formula; space group; system; functional; remark; result; experiment
Y4GaCBi(001); Cmcm, orthorhombic; terminated by a half layer of Y over Y2GaCBi; r2SCAN; -; specific surface energy 1.08 J m-2; -
LaMnTeO6; C2/c, monoclinic; -; r2SCAN+U; -; "energy above the ground-state hull 0.0 meV per atom; theoretical density 5.66 g/cm3; formation energy per atom including spin-orbit coupling -2.271 eV per atom"; -
CsRuOsO6; Imma, orthorhombic; -; r2SCAN; -; "Os–O nearest-neighbor distance 1.87 Å; Ru–O nearest-neighbor distance 1.89 Å; Cs–O nearest-neighbor distance 3.14 Å"; -
double perovskite Cs2NaErCl6; -; erbium vacancy defect; r2SCAN+rVV10 with HSE06 band edges; further charges may be stable; "zero-phonon line energy E_ZPL for capture of an electron by the defect with charge -2 3.19 eV; E_rel (e⁻ capture at q = -2) 1.73 eV; average phonon energy for electron capture in charge state -2 26 meV; lower-bound estimate of the Huang–Rhys parameter S for electron trapping in charge state -2 66.2; classical nonradiative multiphonon (NMP) barrier for electron capture in charge state -2 0.31 eV; luminescence band maximum for radiative capture of an electron by the defect with charge -2 1.45 eV"; -
HfFe4Al; F-43m, cubic; tungsten at the hafnium position, substitution level 1/4; r2SCAN; -; "unit-cell parameter a 6.801 Å; mean distance between the dopant and its 16 nearest neighbours 2.821 Å; volume change per atom -1.832 %"; -
Fe5Ga2Al; I4/mmm, tetragonal; -; r2SCAN; -; "unscreened Drude plasma frequency ħω_p 5.73 eV; smallest principal value of unscreened ħω_p 5.03 eV; lowest plasmon excitation energy 18.11 eV; solar energy absorption of an opaque layer 40 %; visible light transmittance of a 10 nm film 27 %; hyperbolic window width 0.00 eV"; -
Pb3Pa2Se8; C2/m; -; r2SCAN shifted to the HSE06 gap with spin–orbit coupling; -; "index of refraction at 589 nm almost perpendicular to the ab-plane 3.02; b-axis refractive index at 589 nm 3.50; n(589 nm) at 8° from the a axis 3.94"; -
film of HfMo2 (111) on Mg2Ge (111); -; -; r2SCAN+rVV10; this method failed a lab check: work of separation; work of separation (WoS) 2.56 J m-2; -
BeAlB; F-43m; -; r2SCAN with spin–orbit coupling; The undoped crystal's own electrons and holes change the coefficient by 10 μV/K or more up to 10²⁰ per cm³ at 300 K, up to 10²⁰ at 600 K and up to 10²⁰ at 900 K, and the second set's often at heavier doping and lower temperature too. Those values hang on the gap, and on giving electrons and holes the same relaxation time. r2SCAN can close a real gap. HSE06 gives these bands a gap of 0.24 eV; "intrinsic Seebeck coefficient at 300 K with DOS scattering -55 μV/K; intrinsic Seebeck coefficient at 600 K with DOS scattering -49 μV/K; intrinsic Seebeck coefficient at 900 K with DOS scattering -42 μV/K"; -
Ti4SiC2S; P-6m2, hexagonal; neutral silicon vacancy defect, 32 atoms per supercell; r2SCAN; -; DOS near E_F (about ±0.4 eV) 0.413 states/eV per atom; -
Au2GaSi2; Pmm2, orthorhombic; -; r2SCAN; -; "theoretical density 8.83 g/cm3; decomposition energy ΔE_d (compound minus competing phases) 221 meV per atom; cohesion energy 3.68 eV per atom; electronic density of states at the Fermi level N(E_F) 0.33 per eV per atom"; -
Co3Cd on a ZrO2 substrate; -; -; r2SCAN with HSE06 band edges; "a learned potential made the glass; doubtful"; hole injection barrier 3.883 eV; -
Ta3B4 on InGaAs2(110); -; -; r2SCAN with HSE06 band edges; this method failed its lab check; "electron injection barrier -0.23 eV; hole injection barrier 0.75 eV"; -
NiO; R-3m, rhombohedral; -; PBEsol+SOC; -; magnetic moment per atom 0.00 μB per atom; -
Mo2NiIr; Pmm2, orthorhombic; -; r2SCAN; -; density of states at the Fermi energy including spin-orbit interaction 0.69 per eV per atom; -
gamma-SeO2; -; -; HSE06+D3; -; calculated E_g 5.25 eV; -
pyrite-type SiP2; -; -; r2SCAN with spin–orbit coupling; The undoped crystal's own electrons and holes change the coefficient by 10 μV/K or more up to 10²¹ per cm³ at 300 K, up to 10²¹ at 600 K and up to 10²¹ at 900 K, and the second set's often at heavier doping and lower temperature too. Those values hang on the overlap, and on giving electrons and holes the same relaxation time. r2SCAN can close a real gap. HSE06 gives these bands no gap; "intrinsic Seebeck coefficient at 300 K with DOS scattering 4 μV/K; intrinsic Seebeck coefficient at 600 K with DOS scattering -5 μV/K; intrinsic Seebeck coefficient at 900 K with DOS scattering -19 μV/K"; -
CaMnIrP2; I-4m2, tetragonal; -; r2SCAN; metallic, and in good metals electrons carry most of the heat; "K/μ 1.66; v_l 5.20 km/s; shear sound velocity 3.01 km/s; average acoustic velocity 3.34 km/s; Debye temperature 395 K; amorphous limit of the lattice thermal conductivity 0.98 W m-1 K-1"; -
Sr3B2S6; C2/c; (112) surface; r2SCAN; -; specific surface energy 0.41 J m-2; -
InSnF4; P-1, triclinic; -; r2SCAN; -; "energy above the ground-state hull 139 meV per atom; cohesion energy 3.86 eV per atom; theoretical density 4.67 g/cm3; formation energy per atom including spin-orbit coupling -2.324 eV per atom"; -
IrPdNi4Ge4Si2; I4mm, tetragonal; (100)-plane biaxial strain: +2.4%; r2SCAN+rVV10+SOC; -; DOS near E_F (about ±0.4 eV) 0.466 states/eV per atom; -
Na5TlO4; Pbca, orthorhombic; -; r2SCAN; -; "average QTAIM charge of Na 0.85 e; average QTAIM charge of Tl 1.23 e; average QTAIM charge of O -1.37 e"; -
bixbyite Y2O3; -; interstitial palladium; HSE06; further charges may be stable; "charge-state transition level (+1/0) referenced to the VBM 2.90 eV; charge-state transition level (+1/0) under the CBM 2.76 eV; charge-state transition level (0/-2) referenced to the VBM 5.28 eV; charge-state transition level (0/-2) under the CBM 0.38 eV"; -
NiZn/AlN (10-10) Schottky contact; -; -; r2SCAN; -; interface energy E_int 2.35 J m-2; -
UO2Cl2; Pnma, orthorhombic; oxygen vacancy defect, 4c site (0.3, 0.25, 0.94); r2SCAN with HSE06 band edges; further charges may be stable; "charge-state transition level (+2/+1) referenced to the VBM 0.48 eV; charge-state transition level (+2/+1) under the CBM 2.95 eV; charge-state transition level (+1/0) referenced to the VBM 1.77 eV; charge-state transition level (+1/0) under the CBM 1.66 eV"; -
KFe(SO4)2; C2/m, monoclinic; -; r2SCAN+U; -; B_0 38 GPa; -
Ag2GeO3; Cc, monoclinic; -; r2SCAN; -; "theoretical density 6.217 g/cm3; mean nearest-neighbor separation 1.903 Å; unit-cell parameter a 5.738 Å; b-axis length 11.55 Å; cell parameter along the c axis 5.606 Å; β (conventional cell) 104.6 °"; -
SrGa4O7; C2/c, monoclinic; conduction electrons; HSE06 with spin–orbit coupling; -; "(S²σ/τ)_max at T = 300 K 2.5 ×10¹⁰ W/(m K² s); (S²σ/τ)_max at T = 600 K 7.0 ×10¹⁰ W/(m K² s); (S²σ/τ)_max at T = 900 K 13 ×10¹⁰ W/(m K² s)"; -
KAgCdS2; P2/c, monoclinic; -; DD-RSH-CAM; -; calculated lowest direct band-gap energy E_dir 4.127 eV; KAgCdS2 (alloy, P-3m1): band gap = 1.92 eV (diffuse reflectance)
Ag3AuSn; Cm, monoclinic; -; r2SCAN; -; "DOS near E_F (about ±0.4 eV) 0.263 states/eV per atom; maximum phonon frequency at Γ (simulation cell) 136.4 1/cm; energy of mixing ΔE_mix (reference states: Ag4Sn and Au4Sn, both in space group I4/m) -36.10 meV per atom"; -
alpha-BaZn2As2; Pnma; -; r2SCAN; -; "stiffness coefficient c11 87.5 GPa; stiffness coefficient c12 33.2 GPa; stiffness coefficient c13 40.4 GPa; stiffness coefficient c22 115 GPa; stiffness coefficient c23 35.9 GPa; stiffness coefficient c33 117 GPa"; -
CdInNpBr6; P-31c, trigonal; -; r2SCAN+U; -; "V_zz at the Br nucleus -12.9 ×10²¹ V/m²; asymmetry parameter of the electric field gradient at Br 0.72; Br NQCC (absolute value) 96.2 MHz; highest-frequency Br NQR line 52.1 MHz"; -